Calculated properties

## Ag4 Pd1 Sr1 [No. 187], constrained to the SrPdCu4 lattice
PET-OMat-S (machine-learned potential) results
lowest ω_opt(Γ) (< 0 if imaginary): -43.05 1/cm

## ordered CdTe0.25Se0.75 [No. 215]
HSE06, with r²SCAN's spin-orbit correction results
calculated energy gap of the photodiode's absorbing layer: 1.24 eV

## Se2 V1 [No. 160], sheet, layer count 3
rVV10 results
cleavage energy: 0.47 J/m^2

## NiWO4 [P21/c]
HSE06 results
maximum magnitude of the atomic-sphere moment μ(Ni): 1.71 μB
experimental value: NiWO4 (P2/c): ordered moment = 2.25 μB (for Ni, by neutron diffraction, on a single crystal)

## C3 Ta4 Zr2 [No. 157], constrained to the Ta4Nb2C3 lattice
r²SCAN results
near-Fermi-level density of states (DOS, window half-width ≈ 0.2 eV): 0.647 states/eV per atom

## C11H12ClNO4 [No. 2]
r²SCAN+rVV10 results
conduction-band effective mass at 10° from the c axis: 4.5 m₀
me* (11° from [110]): 12 m₀

## Ta2Ni3Ga [P63/mmc]
r²SCAN results
PDOS(EF) of tantalum 5d orbitals per eV per atom of Ta: 1.28
PDOS(EF) of nickel 3d orbitals per eV per atom of Ni: 0.81
PDOS(EF) of gallium 4s orbitals per eV per atom of Ga: 0.032
PDOS(EF) of gallium 4p orbitals per eV per atom of Ga: 0.39

## Cl2 Cs2 I2 Sn1 [No. 139], biaxially strained by +0.8% in the (100) plane
HSE06 results
lowest ω_opt(Γ) (< 0 if imaginary): -89.25 1/cm

## As4 B2 Ga1 In1 [No. 38], constrained to the InGaB2P4 lattice
r²SCAN results
near-Fermi-level density of states (DOS, window half-width ≈ 0.2 eV): 0.011 states/eV per atom

## ThCr2Si2-type SmIr2Si2, dilute Ga solute
r²SCAN results
remark: it replaces Si
solution enthalpy at the solid solubility limit: 0.01 eV
volume change ΔV: 3.3 Å³ per solute atom

## Al1 Fe6 Ge1 [No. 123]
r²SCAN results
d(log moment)/d(log volume): 0.73
incompressibility K: 155 GPa

## O6 Sn2 Th1 [No. 12]
r²SCAN results
average volume per atom: 14.5 A^3/atom